Calculated properties

compound; symmetry; case; functional; remark; result; lab value
rock-salt rubidium bromide; Fm-3m; -; PBE; -; bulk modulus B 12 GPa; bulk modulus 13.24 GPa (NaCl structure, ultrasonic)
ZnCa2Si2O7; P-421m; -; r²SCAN, averaged at 300 K; -; average effective mass of holes 3.71 m_0; -
CdMn2O4 (cadmium manganite); I41/amd; double counting: following, kelvin: 600; PBEsol+DMFT at 600 K; -; proportion of states on the magnetic ions at the poorer edge of the DMFT band gap, defined as 0 if the gap is absent or set by a broad band 61 %; -
Au (gold); -; -; CHGNet 0.3.0 (machine-learned potential); -; atomic volume 18 Å^3/atom; volume 16.96 Å³/atom (diffraction)
RuNb3; Fm-3m; -; r2SCAN; -; atomic volume 17 Å^3/atom; -
PNS2; P1; -; r²SCAN+rVV10; -; computed E_g^dir 2.48 eV; -
AlAs (aluminum arsenide); -; [111] axis strained uniaxially by +1%; GFN1-xTB (tight binding); -; atomic volume 22 Å^3/atom; unstrained AlAs (F-43m): volume 22.67 Å³/atom (diffraction)
Bi2IrRhZr2; I-42d; -; r²SCAN+rVV10; -; "largest principal effective mass of holes 0.56 m_0; energy separation to the next band at the valence band maximum 0.00 eV; closest approach in energy of the next band to the lowest conduction band in the vicinity of the CBM 0.14 eV; minimum VB1–VB2 splitting over states near the VBM 0.00 eV"; -
ordered W0.5Mo0.5O2; Cmmm; -; r²SCAN+U; -; "ρ_calc 8.08 g/cc; signed distance to the hull of all other phases (positive above) -52 meV atom⁻¹"; -
KGeTaS5; P-1; -; r²SCAN+rVV10; -; "ρ_calc 3.90 g/cc; signed distance to the hull of all other phases (positive above) -10 meV atom⁻¹; cohesive energy per atom 4.58 eV per atom"; -
Au2SrO4; I41/a; -; LAK; -; computed band gap 2.1 eV; -
InMg2; Pnma; -; r2SCAN; -; magnetic moment 0.0 μB per atom; -
ZnAgLaAsP; P3m1; -; HSE06; -; computed E_g^dir 1.09 eV; -
MgCN2 (magnesium cyanamide); R-3m; nonmagnetic calculation; r²SCAN+rVV10; -; atomic volume 11 Å^3/atom; -
MgOsH8; I-42m; -; r2SCAN; -; "ρ_calc 4.34 g/cc; signed distance to the hull of all other phases (positive above) 147 meV atom⁻¹; cohesive energy per atom 2.89 eV per atom"; -
calcite-type ScBO3; R-3c; at 1.5 GPa; LDA; -; computed band gap 4.2 eV; -
Sn2CuAg5; Pmm2; Ge atom occupying a Sn lattice site (Ge(Sn)) (site 1 of 2), 25% Ge doping; PBEsol; -; "cell parameter a 4.663 Å; lattice constant b 5.793 Å; length of lattice vector c 5.083 Å; average of the 12 shortest interatomic distances from the doping site 2.878 Å; lattice volume change on a per-atom basis -1.867 %"; -
ZrSnS2Se2; Pm; sheet, 2 layers; PBE+D3(BJ); -; cleavage energy 0.4 J/m^2; -
theta-Ga2Cu; P4/mmm; -; r2SCAN; -; "ρ_calc 7.39 g/cc; signed distance to the hull of all other phases (positive above) 20 meV atom⁻¹; electronic DOS g(E_F) 0.24 per eV per atom"; -
chalcopyrite-type copper iron selenide; -; -; r²SCANh; -; "r²SCANh bandgap E_g 1.23 eV; difference between the direct and fundamental band gaps (r2SCANh) 0.11 eV"; -
Al2IrTi; I-4m2; at the lattice parameters of TiAgAl2; r2SCAN; -; "basal-plane ρλ 24.64 10⁻¹⁶ Ω m²; c-axis resistivity scaling figure of merit (ρ_0λ) 7.462 10⁻¹⁶ Ω m²"; -
YSi2 (yttrium disilicide); I4/mmm; -; r2SCAN; -; atomic volume 22 Å^3/atom; YSi2 (P6/mmm): volume 17.71 Å³/atom (diffraction)
ZnInPO4; Pna21; -; HSE06; -; computed band gap 3.2 eV; -
Ba2FeMoO6 (barium iron molybdate); P4/mmm; -; r2SCAN; -; "ρ_calc 6.58 g/cc; cohesive energy per atom 5.69 eV per atom; electronic DOS g(E_F) 0.179 per eV per atom"; -
GaAlN2; R-3m; -; PET-OMAD-S (machine-learned potential); without LO-TO splitting; ω_max(Γ) 666 1/cm; -
ZnBeS2; P-4m2; [100] axis strained uniaxially by -3.6%; LDA; -; "hole conductivity effective mass (directional harmonic mean) 0.425 m_0; ΔE vs. the undeformed cell 9.248 meV atom⁻¹; longitudinal stress in uniaxial tension (+) or compression (−) -5.086 GPa"; -
Nb4NaO6; P4/mmm; -; r2SCAN; -; "fraction of incident solar radiation absorbed by a flat surface 59 %; visible light transmittance of a film 200 nm thick 0.0 %"; -
ReSi2CN3; R3m; -; r²SCAN+rVV10; -; ΔH_f -0.7 eV per atom; -
In8PdLa2; P4/mmm; -; r2SCAN; -; ΔH_f -0.6 eV per atom; -
RuFeBa3O7; I4mm; -; r2SCAN; -; magnetic moment 0.0 μB per atom; -
Ni2SrF6; P-31m; -; r²SCAN+rVV10; -; "ρ_calc 4.32 g/cc; signed distance to the hull of all other phases (positive above) 24 meV atom⁻¹; cohesive energy per atom 4.82 eV per atom"; -
ordered Rb0.5Na0.5BeF3; I4/mmm; -; r2SCAN; -; "ρ_calc 2.77 g/cc; signed distance to the hull of all other phases (positive above) 27 meV atom⁻¹; cohesive energy per atom 4.80 eV per atom"; -